Computed values

## cubic Mg2Si, +1.5% uniaxial strain along [001]
PBE results
E_strained − E_unstrained: 1.613 meV per atom
stress along the uniaxial loading direction (positive for tension): 1.599 GPa

## Li2AuSn in F-43m
PBEsol results
elastic stiffness c44: 52.99 GPa
Poisson's ratio from the Hill-averaged bulk and shear moduli: 0.312

## hexagonal NaSnP in #186
r²SCAN results
average volume per atom: 26 Å³ per atom

## Fe5O8 in C2/m
r²SCAN results
average volume per atom: 11 Å³ per atom

## tetragonal Li6NI2Cl in #87
r²SCAN results
ΔEf: -1.1 eV atom⁻¹

## GaAs grown at 900 °C (anion share 0.42) with Hg at a doping level of 10^20.1 cm⁻³
VASP (PBEsol) results
decimal logarithm of the hole number density per cubic centimetre: 20.10
dopant chemical potential relative to saturation: 0.554 eV

## rock-salt KBr in #225
PBEsol results
remark: without LO-TO splitting
highest Γ-point phonon frequency: 112 cm⁻¹
observed: KBr (Fm-3m): highest zone-centre phonon = 115 cm⁻¹ (film, far-infrared transmission)

## K2CaC2O6 in R-3m, +3% biaxial strain in the (0001) plane, other dimensions held
MACE-MPA-0 (machine-learned potential) results
E_strained − E_unstrained: 11.74 meV per atom
average in-plane normal stress (+ tensile, − compressive): 3.924 GPa

## HfTi2S6 in P21/m
r²SCAN results
ε(0): 79

## triclinic MgPuO2(OH)4·2H2O in #2
HSE06 results
net magnetic moment μ: 0.1 μ_B/atom

## tetragonal Tl2PdCl4 in #123
HSE06 results
calculated energy gap: 1.9 eV

## trigonal CdHgSeTe in #156
Stillinger-Weber (force field) results
elastic stiffness c44: 17.76 GPa
Poisson's ratio from the Hill-averaged bulk and shear moduli: 0.317
polycrystalline longitudinal elastic wave velocity vl: 3.226 km/s
transverse wave speed cT in a polycrystalline solid: 1.671 km/s
elastic Debye temperature θD: 177.5 K

## rhombohedral LiMnIO6 in #146
r2SCAN+U results
calculated smallest direct band-gap energy Eg,dir: 1.50 eV

## orthorhombic TiTaCu2 in #47
PBEsol results
frequency of the lowest Γ-point optical mode (negative values denote imaginary frequencies): 107.7 cm⁻¹
e-ph coupling constant: 0.667
electron mean free path at 300 K: 3.773 nm

## scheelite-type NaReO4
r2SCAN+rVV10 results
ΔEf: -2.0 eV atom⁻¹
observed: formation enthalpy = -249.4 kcal/mol (298 K)

## monoclinic Li2Mo3Ir15 in #12
PBEsol results
volumetric mass density: 19.04 g/cm³
electronic density of states at the Fermi level N(EF): 0.67 per eV per atom

## triclinic S2O3Cl4 in #2
r2SCAN+D4 results
volumetric mass density: 2.26 g/cm³
formation energy ΔEcp relative to the most competing phases: 67 meV per atom

## marcasite-type RuAs2 in Pnnm
PBEsol results
frequency of the lowest Γ-point optical mode (negative values denote imaginary frequencies): 128.6 cm⁻¹
mean phonon thermal conductivity κph at a temperature of 300 K: 35.60 W/m·K
mean κ_lat of the monoisotopic crystal at T = 300 K: 37.98 W/m·K
observed: thermal conductivity = 16 W/(m K) (polycrystal, 295 K, laser flash)

## monoclinic CuNi2O4 in #10
r²SCAN results
ΔEf: -1.0 eV atom⁻¹

## tetragonal YFe4Al8 in #139
r²SCAN results
net magnetic moment μ: 0.5 μ_B/atom

## RuS2Br6 in C2/c
r2SCAN+rVV10 results
average volume per atom: 29 Å³ per atom

## hexagonal V2CrB6 in #191
r²SCAN results
elastic modulus: 549 GPa

## orthorhombic CsCuCd2Te3 in #40
HSE06 results
calculated energy gap: 0.9 eV

## tetragonal ScHfN2 in #141, wavelength: 633, thickness: 10
PBEsol, for the best-conducting or the mean polarisation results
lowest plasmon energy (best-conducting or mean polarization): 2.33 eV

## tetragonal ordered Hf0.5Zr0.5N in #141, point defect V(N)^{0}, 32-atom cell
PBEsol results
average nearest-neighbor outward relaxation at the defect site: 0.029 Å
largest host-atom relaxation distance: 0.047 Å

## rhombohedral ordered NaI0.5Cl1.5 in #166
r²SCAN results
volumetric mass density: 2.76 g/cm³
formation energy ΔEcp relative to the most competing phases: 29 meV per atom
energy of cohesion: 2.65 eV atom⁻¹

## beta1-Cu3Al in Fm-3m, at 15 GPa
r²SCAN results
cell parameter a: 5.626 Å
volumetric mass density: 8.119 g/cm³
average nearest-neighbour interatomic distance: 2.436 Å
shortest center-to-vertex distance in the Al coordination polyhedron: 2.436 Å
maximum distance from Al to its first-shell neighbors: 2.436 Å
volume change: -7.867 %
observed: Cu3Al (β1, BiF3 type, Fm-3m) at ambient pressure: a = 5.84 Å (listed for 300-600 C)

## monoclinic PbSn2ClF5 in #8
r2SCAN+rVV10 results
average volume per atom: 18 Å³ per atom

## tetragonal Ba2AuTaO6 in #139
HSE06 results
calculated smallest direct band-gap energy Eg,dir: 2.61 eV

## β-InSe in #194, ultrathin sheet, 1 layer
PET-OMAD-S+D3(BJ) (machine-learned potential) results
cleavage energy: 0.5 J m-2

## monoclinic BaPaF7 in #11
r²SCAN results
net magnetic moment μ: 0.0 μ_B/atom

## cubic Cs2SrSnI6 in #225
r2SCAN+rVV10 results
net magnetic moment μ: 0.0 μ_B/atom